{"formula": "Ni4AgCuSb2", "sg": "Pm, #6", "xc": "PET-OMat-S (machine-learned potential)", "enthalpy of formation [eV/atom]": 0.00}
{"formula": "La10Dy2Al3Sn", "sg": "Pm, #6", "xc": "r2SCAN with the coupling to phonons", "γ (r2SCAN) [mJ/(mol K²)]": 47.70}
{"formula": "OsS2 (osmium(IV) sulfide)", "sg": "P4_2/mnm, #136", "xc": "DFT (PBE)", "density of states within about 0.2 eV of the Fermi energy [states/eV per atom]": 0.272}
{"formula": "LiHB2O4", "sg": "P21", "xc": "r2SCAN meta-GGA", "cell volume per atom [Å³/atom]": 7.0}
{"formula": "WTeSe", "sg": "Cm, #8", "xc": "r2SCAN+rVV10", "theoretical density [g/cm^3]": 9.15, "formation energy with respect to competing phases [meV per atom]": 38, "cohesive energy of the solid [eV/atom]": 4.83}
{"formula": "PbBi2Te4", "case": "sheet, two layers, turned 180°, Te over a deeper Te", "xc": "r2SCAN+rVV10", "theoretical minimum direct band gap [eV]": 0.904}
{"formula": "CdAs2 (cadmium diarsenide)", "sg": "I4_122, #98", "xc": "PET-OMat-S (machine-learned potential)", "cell volume per atom [Å³/atom]": 26.6}
{"formula": "SiO2 (silicon(IV) oxide)", "sg": "I4/m, #87", "xc": "HSE06 hybrid DFT", "theoretical band-gap energy [eV]": 8.51, "observed": "SiO2 (phase not stated): band gap 9.0 eV (300 K)"}
{"formula": "rhombohedral lanthanum aluminium oxide", "case": "+0.5% biaxial strain parallel to (0001)", "xc": "PBE0@PBE", "theoretical band-gap energy [eV]": 6.70, "observed": "unstrained LaAlO3 (perovskite, R-3c): band gap 5.6 eV"}
{"formula": "FeSi-type cobalt monosilicide", "case": "P = 1.5 GPa", "xc": "DFT (PBEsol)", "isotropic shear modulus μ (Hill approximation) [GPa]": 130.9, "polycrystalline Young's modulus (Hill) [GPa]": 334.1, "elastic stiffness c11 [GPa]": 419.3, "elastic stiffness c12 [GPa]": 163.8, "elastic stiffness c44 [GPa]": 133.0, "Poisson's ratio from the Hill-averaged bulk and shear moduli": 0.276, "observed": "CoSi (P213) at ambient pressure: C11 345.3 GPa (single crystal, 300 K), C12 133.2 GPa (single crystal, 6.5 K, sound velocities), C44 118.5 GPa (single crystal, 6.5 K, sound velocities)"}
{"formula": "Pt2Al3", "sg": "P-3m1, #164", "case": "P = 20 GPa", "xc": "r2SCAN meta-GGA", "ρλ along the c-axis [10⁻¹⁶ Ω m²]": 26.99}
{"formula": "β-potassium bismuth disulfide", "xc": "r2SCAN, averaged at 300 K", "average hole effective mass [mₑ]": 1.781}
{"formula": "rock-salt CsBr", "sg": "Fm-3m", "xc": "WC", "theoretical minimum direct band gap [eV]": 4.443, "observed": "CsBr (CsCl type, Pm-3m): band gap 7.3 eV (mostly low-temperature values)"}
{"formula": "YCu3Te3", "sg": "R-3, #148", "xc": "r2SCAN meta-GGA", "enthalpy of formation [eV/atom]": -0.61}
{"formula": "ZrSiC2", "sg": "P3m1, #156", "xc": "r2SCAN meta-GGA", "lattice parameter along the a axis [Å]": 3.379, "cell length c [Å]": 5.408, "theoretical density [g/cm^3]": 4.451, "mean distance to the closest neighbouring atom [Å]": 1.954, "shortest Si–neighbor distance in the first coordination shell [Å]": 1.852, "longest Si–neighbour distance in the first coordination sphere [Å]": 2.016}
{"formula": "BiSb(PO4)2", "sg": "Pm", "xc": "r2SCAN meta-GGA", "theoretical density [g/cm^3]": 5.27, "formation energy with respect to competing phases [meV per atom]": 5, "cohesive energy of the solid [eV/atom]": 4.91}